## O5 Si2 Tl2 (P6_3/mmc)
DFT-HSE06 results
calculated direct band gap: 4.07 eV
density: 4.80 g cm⁻³
energy relative to the most stable decomposition products: 32 meV/atom

## YGeS3 (P21/c)
DFT-HSE06 results
calculated direct band gap: 2.94 eV
bandgap calculated with spin–orbit coupling (SOC): 2.80 eV

## ordered Mg0.375Cd0.625O (R-3m)
DFT-HSE06 results
calculated direct band gap: 1.63 eV
bandgap calculated with spin–orbit coupling (SOC): 1.62 eV

## Ga5 Gd3 O12 (P-3m1)
DFT-HSE06 results
calculated direct band gap: 3.55 eV
experiment: Ga5 Gd3 O12 (Ia-3d): band gap 5.66 eV (single crystal, spectroscopic ellipsometry and transmittance)

## Ba1 Ca1 O6 Zr2 (Cmmm)
DFT-HSE06 results
calculated direct band gap: 4.89 eV
bandgap calculated with spin–orbit coupling (SOC): 4.65 eV

## SrNi2Ti2O7 (Fmm2)
DFT-HSE06 results
calculated direct band gap: 4.09 eV

## Sr2BiRuO6 (C2/m)
DFT-HSE06 results
calculated direct band gap: 1.34 eV

## CdAl3Sb3Te (R3m)
r²SCAN+rVV10 results
calculated direct band gap: 1.61 eV